Values from experiment

GeRh (Pnma, Z = 4, diffraction) | measured | unit cell volume 120 Å³
Co6Mo6C (Fd-3m, Z = 8, 295 K, time-of-flight powder neutron diffraction) | measured | unit cell volume 1298 Å³
YNi (Pnma, 8 atoms per cell, diffraction) | measured | unit cell volume 162.8 Å³
Rb2FeF5 (Pnma, 32 atoms per cell, diffraction) | measured | unit cell volume 527.5 Å³